Calculated properties

At the r2SCAN level, a neutral K vacancy (V_K) in K2LiAs (space group #63) (relative to the pure elements, supercell of 32 atoms) shows a defect formation energy of 1.62 eV.
According to r2SCAN, a randomly mixed alloy of La3Ir0.5Ta0.5O7 (space group #63) has a ρ of 7.29 g cm⁻³ and a (V − V_Vegard)/V_Vegard of 0.4 %.
According to r2SCAN, CoGeS3 (space group Cc) has a volume of 21.2 Å³ per atom.
According to r2SCAN+rVV10 shifted to the HSE06 gap, C3H5N3O2 (space group Pna21) has an a-axis refractive index at 589 nm of 1.76, an index of refraction along b at a wavelength of 589 nm of 1.70 and a refractive index along the c axis at 589 nm of 1.54.
According to HSE06, Na2AsS2 (space group #12) has a calculated electronic band gap of 0.00 eV.
At the r2SCAN level, Cu3MgTe4 (space group #215) shows a ħω_p of 4.03 eV, an RMS Fermi velocity of 4.97 ×10⁵ m/s and a λ × ρ_0 of 17.8 ×10⁻¹⁶ Ω m².
According to r2SCAN, BaCaSn2Te2O12 (space group P312) (temperature: 300) has a lattice thermal conductivity along the c axis at room temperature (BTE, r2SCAN) of 2.22 W/m-K.
At the r2SCAN level, NiC4N6 (space group P42/mnm) shows a F_vib(50 K) of 123 meV atom⁻¹, a F_vib(100 K) of 121 meV atom⁻¹, a F_vib(200 K) of 112 meV atom⁻¹, a F_vib(298 K) of 97 meV atom⁻¹, a F_vib(600 K) of 22 meV atom⁻¹ and a F_vib(1000 K) of -126 meV atom⁻¹.
According to r2SCAN, a (100)-oriented Ni3GeS4 surface (space group #5) (top layer S, then S and 2 Ni, from the bulk band edges) has a surface electron affinity χ of 5.46 eV.
At the HSE06 level, a neutral Pd interstitial (Pd_i) in Li2PdTeO6 (space group #146) (cell size N_atoms = 40) shows a greatest distance moved by any host atom of 0.305 Å.
According to PET-OMat-S (machine-learned potential), N-Nb2O5 (space group #12) has a volume of 14.8 Å³ per atom. Experimentally, Nb2O5 (C2/c) has a volume of 11.91 Å³/atom (diffraction).
At the r2SCAN+U level, Sr2MnZrO6 (space group Fm-3m) shows an EFG asymmetry parameter η at the Zr site of 0.00, an absolute value of eQV_zz/h at the zirconium nucleus of 0.028 MHz, a highest pure quadrupole resonance frequency of zirconium of 0.008 MHz, a V_zz(O) of 5.47 ×10²¹ V/m², an EFG asymmetry parameter η at the O site of 0.01 and an absolute value of eQV_zz/h at the oxygen nucleus of 3.39 MHz.
According to r2SCAN, Ti4Co2Al5 (space group #10) has a C44 of 91.2 GPa, a C55 of 74.3 GPa, a C66 of 91.6 GPa, a C15 of -19.6 GPa, a C25 of 7.8 GPa and a C35 of 9.8 GPa.
At the r2SCAN level, HfRhAu2 (space group #129) shows a hafnium 5d occupation number per atom of 2.9, an occupied Hf 5d band centre relative to E_F of -3.14 eV, a rhodium 4d occupation number per atom of 8.3, an occupied Rh 4d band centre relative to E_F of -2.58 eV, a gold 5d occupation number per atom of 9.6 and an occupied Au 5d band centre relative to E_F of -5.00 eV.
According to r2SCAN+rVV10 and r2SCAN, In4As3P (space group #25) has a Fröhlich polaron constant α of conduction electrons of 0.053, a binding energy of the electron polaron of 1.7 meV, a dimensionless Fröhlich hole–phonon coupling constant of 0.202, a polaronic binding energy of a hole of 6.6 meV and a mean energy of the longitudinal polar phonons of 32 meV.
According to r2SCAN, CaLa3VO8 (space group #63) has a convex hull distance ΔE_hull of 0.0 meV atom⁻¹, an E_coh per atom of 6.62 eV atom⁻¹ and a ρ of 5.16 g cm⁻³.
At the r2SCAN level, Au on the Pt site (Au_Pt) in La6Ir2PtNi (space group #146) (substitution level 1/4) shows a unit-cell edge length a of 7.213 Å, a cell length c of 19.91 Å, a ⟨d_NN⟩ (dopant site, 7-fold coordination) of 3.068 Å and a per-atom volume change ΔV/V_0 of 0.246 %.
At the r2SCAN+rVV10 level, Ca2YScTe4 (space group #10) shows an occupied Te 5p band centre relative to E_F of -4.24 eV.
According to r2SCAN, V2MnIr3 (space group Cmmm) has a calculated band gap with SOC of 0.00 eV.
At the HSE06 level, Mg7MnInGa7Al8O32 (space group #1) shows a calculated electronic band gap of 2.79 eV.
According to r2SCAN, Pr3Mn4Sn4 (space group #71) has an abs(m_s) on Mn (SOC, no 4f moments) of 4.02 Bohr magnetons.
At the r2SCAN level, KBaGaF6 (space group #149) shows a V_zz(K) of 3.19 ×10²¹ V/m², an EFG asymmetry parameter η at the K site of 0.00, an absolute value of eQV_zz/h at the potassium nucleus of 4.65 MHz, a highest pure quadrupole resonance frequency of potassium of 2.33 MHz, a V_zz(Ba) of 0.109 ×10²¹ V/m² and an EFG asymmetry parameter η at the Ba site of 0.00.
According to r2SCAN, RbSnIO6 (space group P6322) has a separation between the self-trapped electron level and the bottom of the conduction band of 1.84 eV and a self-trapping energy of the electron polaron of 0.48 eV.
At the r2SCAN+SOC level, electrons as charge carriers in RbNaO (space group #129) shows a highest power factor normalised by the relaxation time at room temperature of 2.4 ×10¹⁰ W/(m K² s), a highest power factor normalised by the relaxation time at 600 K of 6.7 ×10¹⁰ W/(m K² s) and a highest power factor normalised by the relaxation time at 900 K of 12 ×10¹⁰ W/(m K² s).
According to r2SCAN+rVV10, CsUTe2 (space group P63/mmc) has a formation energy from the elements of -1.26 eV atom⁻¹.
According to r2SCAN+rVV10, the iron (110)/tantalum nitride (10−11) (ε-TaN type) interface has a W_sep of 3.71 J/m2, a work of adhesion (lesser of the work of separation and twice the metal surface energy) of 3.71 J/m2, a Young's contact angle of 72.2 degrees and an equilibrium interfacial distance d_0 of 1.55 Å.
According to r2SCAN+rVV10, hexagonal Ta3AlC2 (0001) deposited on fcc copper (111) has a W_sep of 4.49 J/m2, a shortest interfacial contact distance of 2.50 Å and a work function difference (Ta3AlC2 minus Cu) of 0.167 eV.
At the HISS level, Cd2Hg3SSeTe3 (space group #8) shows a harmonic mean of the directional hole effective masses of 0.155 m0 and an energy of mixing ΔE_mix (reference states: Cd5SSeTe3 and Hg5SSeTe3, both in space group Cm) of -5.855 meV atom⁻¹.
At the r2SCAN+rVV10 with HSE06 band edges level, the cubic strontium selenide (100)/rhombohedral RbTmO2 (0001) heterojunction (remark: 4f levels left out) shows a valence band lineup (SrSe measured from RbTmO2) of -2.39 eV and a conduction band lineup (SrSe measured from RbTmO2) of -4.56 eV.
At the r2SCAN+rVV10 level, MgZnP2Se6 (space group #4) shows an interlayer sliding barrier of 1.33 meV/Å^2.
According to r2SCAN, SrAg3Ga3 (space group #166) has a formation energy from the elements of -0.21 eV atom⁻¹.
At the r2SCAN+rVV10 level, Cs3Ac3PaS8 (space group #166) shows an effective mass of electrons of 0.87 m0.